Computed values

According to DFT (PBEsol), Sc<sub>2</sub>Sr<sub>3</sub>O<sub>6</sub> (space group I4/mmm) (remark: without LO-TO splitting) has a top zone-centre optical mode of 673 1/cm.

According to r2SCAN with spin–orbit coupling, SnHfS<sub>3</sub> (space group Pnma) (remark: The undoped crystal's own electrons and holes change the coefficient by 10 μV/K or more up to 10¹⁸ per cm³ at 900 K, and the second set's often at heavier doping and lower temperature too. Those values hang on the gap, and on giving electrons and holes the same relaxation time. r2SCAN usually makes a gap too narrow. HSE06 gives these bands a gap of 1.67 eV) has a thermopower of the undoped material at 600 K assuming DOS-proportional scattering of 223 μV/K and a thermopower of the undoped material at 900 K assuming DOS-proportional scattering of 20 μV/K.

At the r2SCAN meta-GGA level, the (001) surface of YNiO3 (space group Pnma) shows a vacuum work function of 5.5 eV.

At the r2SCAN+rVV10 with HSE06 band edges level, Pt(111)/lithium metasilicate-type Li<sub>2</sub>SiO<sub>3</sub>(100) shows a φ<sub>Bn</sub> of 4.50 eV.

According to r2SCAN with HSE06's shift, amorphous Ti75Nb20Ge5 oxide (remark: a learned potential made the glass) has a calculated Tauc bandgap E<sub>g</sub> of 4.084 eV and a n (λ = 633 nm) of 2.301.

According to r2SCAN+rVV10, InGaTe2 (space group P4/mmm) (at 6 GPa) has a cell volume per atom of 25 Å³ per atom.

At the r2SCAN+rVV10 level, Se(10-10) covered by ZnTe(111)A, coincidence cell 2 shows a work of separation of 0.282 J m⁻², a minimum interfacial distance of 2.88 Å and a potential step due to the interface dipole of 0.384 eV.

According to r2SCAN meta-GGA, Hf3NiRu2GaAl2 (space group Amm2) has an average Hf Bader charge of 1.55 e, an average Ni Bader charge of -2.34 e, an average Ru Bader charge of -2.29 e, an average Ga Bader charge of -0.27 e and an average Al Bader charge of 1.28 e.

At the r2SCAN meta-GGA level, ordered AgTa<sub>0.5</sub>Nb<sub>0.5</sub>O<sub>3</sub> (space group P4/mmm) shows a ΔE<sub>hull</sub> of 31 meV per atom, an E<sub>coh</sub> of 5.85 eV per atom, a calculated density of 7.83 g/cm³ and a formation energy with SOC of -2.129 eV per atom.

At the r2SCAN meta-GGA level, Zr3NiC (space group Cmcm) shows a ħω_p (r²SCAN) of 2.81 eV, an electrical resistivity of a square nanowire 8 nm wide at 300 K (r2SCAN) of 47.1 μΩ-cm, a phonon-limited resistivity at 77 K from the Ziman formula (r2SCAN) of 6.25 μΩ-cm, a Drude mean free time of electrons at 300 K from the r2SCAN functional of 13.5 fs, a temperature coefficient of the phonon-limited resistivity at 300 K of 0.383 % per K and a maximum-to-minimum directional resistivity ratio from the r²SCAN functional of 2.26.

At the r2SCAN meta-GGA level, Sm<sub>2</sub>As<sub>4</sub>O<sub>9</sub> (space group P-1) (remark: 4f levels left out) shows a ΔE<sub>hull</sub> of 2 meV per atom and a calculated density of 5.34 g/cm³.

According to r2SCAN meta-GGA, GaTiMg<sub>2</sub> (space group P4/mmm) has a B<sub>0</sub> of 70 GPa.

According to r2SCAN meta-GGA, PtCaBaAs<sub>2</sub> (space group Cmcm) has a net magnetization of 0.0 Bohr magnetons per atom.

At the r2SCAN+U level, Ti<sub>2</sub>NiO<sub>5</sub> (space group Cmcm) shows a largest local spin moment inside an integration sphere of 1.68 μB.

According to r2SCAN+rVV10, RbO(001) covered by NdSb(100) (remark: this method failed a lab check: work of separation) has a work of separation of 0.34 J m⁻².

According to DFT-LDA, wurtz-stannite CdAg<sub>2</sub>SiS<sub>4</sub> has a calculated band gap E<sub>g</sub> of 0.9 eV. When it is measured, the band gap is 2.56 eV (powder, diffuse reflectance).